Simulation summary

Compound & Symmetry & Case & measured & Functional & Remark & Result \\
\hline
ZrPtGe & No. 216 & at p = 6 GPa & - & PET-OMAD-S (machine-learned potential) & - & lattice thermal conductivity at 300 K, averaged over x, y and z 17.27 W m-1 K-1; κ$_{l}$,avg (300 K, no isotope scattering) 17.93 W m-1 K-1 \\
β-cristobalite silica & No. 122 & - & SiO2 (amorphous, fused quartz): thermal conductivity = 1.38 W/(m K) (300 K); SiO2 (low quartz, P3121): thermal conductivity = 6.5 W/(m K) (single crystal, in the basal plane, 298 K); SiO2 (quartz, P3121): thermal conductivity = 13 W/(m K) (single crystal, along c, 298 K) & PBEsol & doubtful & lattice thermal conductivity at 300 K, averaged over x, y and z 11.19 W m-1 K-1; lattice thermal conductivity κ$_{⊥}$ (normal to c) at 300 K 11.65 W m-1 K-1; lattice thermal conductivity parallel to c (300 K) 10.28 W m-1 K-1; κ$_{l}$,avg (300 K, no isotope scattering) 11.21 W m-1 K-1 \\
gallium phosphide (GaP) & - & - & thermal conductivity = 75.2 W/(m K) (cubic, 298 K) & PBEsol & - & lattice thermal conductivity at 300 K, averaged over x, y and z 101.0 W m-1 K-1; κ$_{l}$,avg (300 K, no isotope scattering) 112.6 W m-1 K-1 \\
rock-salt CaS & Fm-3m & at 3 GPa & - & PBEsol & - & lattice thermal conductivity at 300 K, averaged over x, y and z 38.47 W m-1 K-1; κ$_{l}$,avg (300 K, no isotope scattering) 41.67 W m-1 K-1 \\
cristobalite-type boron arsenate & - & - & - & PBEsol & doubtful & lattice thermal conductivity at 300 K, averaged over x, y and z 38.76 W m-1 K-1; lattice thermal conductivity κ$_{⊥}$ (normal to c) at 300 K 40.86 W m-1 K-1; lattice thermal conductivity parallel to c (300 K) 34.56 W m-1 K-1; κ$_{l}$,avg (300 K, no isotope scattering) 38.86 W m-1 K-1 \\
potassium bismuth sulfide (KBiS$_{2}$) & No. 166 & - & - & PET-MAD-S 1.6 (machine-learned potential) & - & lattice thermal conductivity at 300 K, averaged over x, y and z 1.819 W m-1 K-1; lattice thermal conductivity κ$_{⊥}$ (normal to c) at 300 K 2.069 W m-1 K-1; lattice thermal conductivity parallel to c (300 K) 1.319 W m-1 K-1; κ$_{l}$,avg (300 K, no isotope scattering) 1.821 W m-1 K-1 \\
T2-MgAl$_{2}$C$_{2}$ & - & -2% axial strain in the [11$\bar{2}$0] direction & - & PET-OMat-S (machine-learned potential) & - & lattice thermal conductivity at 300 K, averaged over x, y and z 17.57 W m-1 K-1; lattice thermal conductivity κ$_{⊥}$ (normal to c) at 300 K 19.58 W m-1 K-1; lattice thermal conductivity parallel to c (300 K) 13.57 W m-1 K-1; κ$_{l}$,avg (300 K, no isotope scattering) 18.08 W m-1 K-1 \\
zinc-blende SiGe & F-43m & at 1.5 GPa & - & PBEsol & - & lattice thermal conductivity at 300 K, averaged over x, y and z 105.3 W m-1 K-1; κ$_{l}$,avg (300 K, no isotope scattering) 142.2 W m-1 K-1 \\
Zn$_{2}$SSe & No. 115 & - & - & PET-OMat-S (machine-learned potential) & - & lattice thermal conductivity at 300 K, averaged over x, y and z 15.42 W m-1 K-1; lattice thermal conductivity κ$_{⊥}$ (normal to c) at 300 K 15.79 W m-1 K-1; lattice thermal conductivity parallel to c (300 K) 14.69 W m-1 K-1; κ$_{l}$,avg (300 K, no isotope scattering) 16.11 W m-1 K-1 \\
wurtzite zinc sulphide & No. 186 & - & ZnS (wurtzite, P63mc): thermal conductivity = 27 W/(m K) (in the basal plane); ZnS (zincblende, F-43m): thermal conductivity = 26.4 W/(m K) (273 K, mineral), thermal conductivity = 0.264 W/(cm K) (273 K) & PET-OMat-S (machine-learned potential) & - & lattice thermal conductivity at 300 K, averaged over x, y and z 32.04 W m-1 K-1; lattice thermal conductivity κ$_{⊥}$ (normal to c) at 300 K 31.68 W m-1 K-1; lattice thermal conductivity parallel to c (300 K) 32.77 W m-1 K-1; κ$_{l}$,avg (300 K, no isotope scattering) 35.17 W m-1 K-1 \\
cadmium telluride (CdTe) & - & at p = 4 GPa & CdTe (F-43m) at ambient pressure: thermal conductivity = 6.3 W/(m K) & PBEsol & doubtful & lattice thermal conductivity at 300 K, averaged over x, y and z 2.597 W m-1 K-1; κ$_{l}$,avg (300 K, no isotope scattering) 2.626 W m-1 K-1 \\
zinc-blende CdSe & F-43m & +0.8% biaxial strain in the (111) plane & CdSe (hexagonal, P63mc): thermal conductivity = 6.9 W/(m K) (single crystal, along c, undoped); unstrained CdSe (P63mc): thermal conductivity = 9 W/(m K) (295 K); unstrained CdSe (hexagonal, point group 6mm, P63mc): thermal conductivity = 6.2 W/(m K) (single crystal, in the basal plane, 293 K) & PET-MAD-S 1.6+D3(BJ) (machine-learned potential) & - & lattice thermal conductivity at 300 K, averaged over x, y and z 9.333 W m-1 K-1; lattice thermal conductivity κ$_{⊥}$ (normal to c) at 300 K 9.392 W m-1 K-1; lattice thermal conductivity parallel to c (300 K) 9.214 W m-1 K-1; κ$_{l}$,avg (300 K, no isotope scattering) 9.653 W m-1 K-1 \\
zinc-blende InP & F-43m & -2.25% uniaxial strain along [001] & InP (F-43m): thermal conductivity = 0.68 W/(cm K) (300 K, n-type); unstrained InP (cubic, F-43m): thermal conductivity = 68 W/(m K) (300 K) & PET-OMat-S (machine-learned potential) & - & lattice thermal conductivity at 300 K, averaged over x, y and z 66.70 W m-1 K-1; lattice thermal conductivity κ$_{⊥}$ (normal to c) at 300 K 66.57 W m-1 K-1; lattice thermal conductivity parallel to c (300 K) 66.95 W m-1 K-1; κ$_{l}$,avg (300 K, no isotope scattering) 67.29 W m-1 K-1 \\
2H-copper gallium oxide & - & - & - & PET-MAD-S 1.6 (machine-learned potential) & - & lattice thermal conductivity at 300 K, averaged over x, y and z 23.21 W m-1 K-1; lattice thermal conductivity κ$_{⊥}$ (normal to c) at 300 K 19.60 W m-1 K-1; lattice thermal conductivity parallel to c (300 K) 30.43 W m-1 K-1; κ$_{l}$,avg (300 K, no isotope scattering) 23.61 W m-1 K-1 \\
fluorite cadmium fluoride & No. 225 & at p = 9 GPa & CdF2 (Fm-3m) at ambient pressure: thermal conductivity = 4.4 W/(m K) (300 K, steady-state longitudinal heat flow) & PET-OMAD-S+D3(BJ) (machine-learned potential) & - & lattice thermal conductivity at 300 K, averaged over x, y and z 9.255 W m-1 K-1; κ$_{l}$,avg (300 K, no isotope scattering) 9.322 W m-1 K-1 \\
Al$_{2}$AsP & No. 115 & 1/1 superlattice & - & PBEsol & - & lattice thermal conductivity at 300 K, averaged over x, y and z 50.76 W m-1 K-1; lattice thermal conductivity κ$_{⊥}$ (normal to c) at 300 K 53.79 W m-1 K-1; lattice thermal conductivity parallel to c (300 K) 44.71 W m-1 K-1; κ$_{l}$,avg (300 K, no isotope scattering) 50.76 W m-1 K-1 \\
AlB$_{3}$N$_{4}$ & No. 215 & - & - & PET-MAD-S 1.6 (machine-learned potential) & - & lattice thermal conductivity at 300 K, averaged over x, y and z 150.1 W m-1 K-1; κ$_{l}$,avg (300 K, no isotope scattering) 158.5 W m-1 K-1 \\
spinel magnesium orthosilicate & - & +1.6% axial strain in the [001] direction & unstrained Mg2SiO4 (forsterite, Pnma): thermal conductivity = 5.06 W/(m K), thermal conductivity = 3.35 W/(m K) (298 K, substrate ceramic), thermal conductivity = 3 W/(m K) (ceramic, approximate typical value) & PET-OMAD-S (machine-learned potential) & - & lattice thermal conductivity at 300 K, averaged over x, y and z 27.95 W m-1 K-1; lattice thermal conductivity κ$_{⊥}$ (normal to c) at 300 K 29.05 W m-1 K-1; lattice thermal conductivity parallel to c (300 K) 25.74 W m-1 K-1; κ$_{l}$,avg (300 K, no isotope scattering) 28.66 W m-1 K-1 \\
zinc-blende aluminum phosphide & - & -1% (001) biaxial strain & unstrained AlP (F-43m): thermal conductivity = 0.9 W/(cm K), or 90 W/(m K) (300 K) & PET-OMat-S (machine-learned potential) & - & lattice thermal conductivity at 300 K, averaged over x, y and z 89.35 W m-1 K-1; lattice thermal conductivity κ$_{⊥}$ (normal to c) at 300 K 87.45 W m-1 K-1; lattice thermal conductivity parallel to c (300 K) 93.16 W m-1 K-1; κ$_{l}$,avg (300 K, no isotope scattering) 89.35 W m-1 K-1 \\
tetragonal zirconium dioxide & - & +1% axial strain in the [110] direction & unstrained ZrO2 (tetragonal, P42/nmc): thermal conductivity = 2.5 W/(m K) (ceramic, 293 K, Y2O3-stabilised (Y-TZP)), thermal conductivity = 3 W/(m K) (ceramic, yttria-stabilised (Y-TZP)) & PET-OMat-S (machine-learned potential) & - & lattice thermal conductivity at 300 K, averaged over x, y and z 3.537 W m-1 K-1; lattice thermal conductivity κ$_{⊥}$ (normal to c) at 300 K 3.832 W m-1 K-1; lattice thermal conductivity parallel to c (300 K) 2.945 W m-1 K-1; κ$_{l}$,avg (300 K, no isotope scattering) 3.543 W m-1 K-1 \\
Al$_{2}$PSb & No. 115 & +2.4% axial strain in the [110] direction & - & PET-OMat-S+D3(BJ) (machine-learned potential) & - & lattice thermal conductivity at 300 K, averaged over x, y and z 32.39 W m-1 K-1; lattice thermal conductivity κ$_{⊥}$ (normal to c) at 300 K 35.57 W m-1 K-1; lattice thermal conductivity parallel to c (300 K) 26.04 W m-1 K-1; κ$_{l}$,avg (300 K, no isotope scattering) 33.10 W m-1 K-1 \\
Nowotny–Juza lithium zinc arsenide & - & -3% (001) biaxial strain & - & PET-OMat-S+D3(BJ) (machine-learned potential) & - & lattice thermal conductivity at 300 K, averaged over x, y and z 10.28 W m-1 K-1; lattice thermal conductivity κ$_{⊥}$ (normal to c) at 300 K 9.872 W m-1 K-1; lattice thermal conductivity parallel to c (300 K) 11.11 W m-1 K-1; κ$_{l}$,avg (300 K, no isotope scattering) 10.57 W m-1 K-1 \\
zinc-blende cadmium sulphide & No. 216 & +1.2% axial strain in the [111] direction & unstrained CdS (P63mc): thermal conductivity = 20 W/(m K) (283 K, handbook value); unstrained CdS (greenockite, P63mc): thermal conductivity = 14 W/(m K) (in the basal plane); unstrained CdS (phase not stated): thermal conductivity = 0.2 W/(cm K) (along c, 300 K, lattice part) & PBEsol & - & lattice thermal conductivity at 300 K, averaged over x, y and z 15.78 W m-1 K-1; lattice thermal conductivity κ$_{⊥}$ (normal to c) at 300 K 15.48 W m-1 K-1; lattice thermal conductivity parallel to c (300 K) 16.36 W m-1 K-1; κ$_{l}$,avg (300 K, no isotope scattering) 16.59 W m-1 K-1 \\